At the DFT (r2SCAN) level, Zr8Pd3Au (P4/mmm) shows a Fermi-level density of states of 0.58 per eV per atom.
According to DFT (r2SCAN), ZrPt4In (Cmcm) has an electric field gradient Vzz at Zr of 3.40 ×10²¹ V/m², a Zr-site field-gradient asymmetry parameter of 0.97, an absolute value of the nuclear quadrupole coupling constant of zirconium of 14.5 MHz, a highest NQR transition frequency for Zr of 3.84 MHz, an electric field gradient Vzz at In of -17.1 ×10²¹ V/m² and an In-site field-gradient asymmetry parameter of 0.19.
At the r²SCAN+rVV10 level, La4ScS7 (Cm) shows a Fermi-level density of states of 0.14 per eV per atom.
At the r²SCAN+U level, MnB4O7 (Cmcm) (at 600 K) shows a frequency ω at which the normalized cumulative κL of 100 nm grains reaches 50% of 134 cm⁻¹ and a frequency ω at which the normalized cumulative κL of 100 nm grains reaches 90% of 594 cm⁻¹.
According to DFT-PBEsol, Sr4ZnCdBi4 (Cm) (+2.4% (001) biaxial strain) (remark: without LO-TO splitting) has a highest-frequency Γ mode without LO–TO splitting of 153 cm⁻¹.
According to DFT (r2SCAN), Zr3Al4C6 (R-3m) has a G-modulus of 144 GPa, a Young's modulus E of 347 GPa, a ν of 0.21, a mass per unit volume of 4.76 g/cm^3, a hydrostatic bulk modulus of 199 GPa and an elastic anisotropy (universal index) of 0.03.
At the DFT-PBEsol level, L21 ScAu2In shows a net magnetic moment μ of 0.00 μB per atom.
According to r²SCAN+U, ScWF6 (R-3) has an electron effective mass of 14.00 m0.
At the DFT (LDA) level, TaV2 Laves phase (Fd-3m) shows a V/N of 14.2 Å^3/atom. When it is measured, the volume is 15.29 Å³/atom (diffraction).
At the hybrid DFT (HSE06) level, C6H6N4O8 (P-1) shows a calculated energy band gap of 4.55 eV.
According to DFT (r2SCAN), La6AsO12 (R-3) has a mean atoms-in-molecules (AIM) charge on La of 2.13 e, a mean atoms-in-molecules (AIM) charge on As of 2.80 e and a mean atoms-in-molecules (AIM) charge on O of -1.30 e.
At the DFT (r2SCAN) level, CaCr2P2 (I4/mmm) shows an unscreened free-electron (Drude) plasma energy of 3.36 eV, a smallest principal value of unscreened ħω_p of 1.96 eV, a lowest plasmon energy of 18.08 eV, a solar absorptance αs (opaque) of 55 %, a luminous transmittance T_lum for a 10 nm thin film of 36 % and a hyperbolic spectral bandwidth Δ(ħω) of 0.00 eV.
According to DFT (r2SCAN), ordered Hf1.5Zr0.5N (P-3m1) has a plasma frequency ωp of 3.20 eV, a root mean square (RMS) electron velocity on the Fermi surface of 2.92 ×10⁵ m/s, a λ × ρ0 of 15.1 ×10⁻¹⁶ Ω m², a minimum unscreened plasma frequency of 3.18 eV, an ωp,max of 3.24 eV and a ρ0λ along the best axis of 14.2 ×10⁻¹⁶ Ω m².
According to DFT (r2SCAN), Nb5Si3N (P63/mcm) has a ρλ along the worst axis of 25.4 ×10⁻¹⁶ Ω m².
At the DFT (r2SCAN) level, La12BiMg3Al5Se27 (P1) shows an E_form of -1.87 eV atom⁻¹.
According to DFT (r2SCAN), SrRh2Sb (R-3m) has an imaginary part of the dielectric constant due to interband transitions at 3 eV of 15 and an imaginary part of the dielectric constant due to interband transitions at 5 eV of 4.6.